First-principles data

an estimate of Ce³⁺'s light (PBEsol ΔSCF and a learned potential's force constants) run on Gd4Lu2Al9SiO23N in C2, site: Gd1 finished: estimated Ce³⁺ Stokes shift = 0.26 eV, estimated bandwidth of each component of the Ce³⁺ emission doublet at 300 K = 220 meV
an estimate of Ce³⁺'s light (PBEsol ΔSCF and a learned potential's force constants) run on LaNaCs2H6 in Fm-3m finished: estimated Ce³⁺ Stokes shift = 0.28 eV, estimated bandwidth of each component of the Ce³⁺ emission doublet at 300 K = 327 meV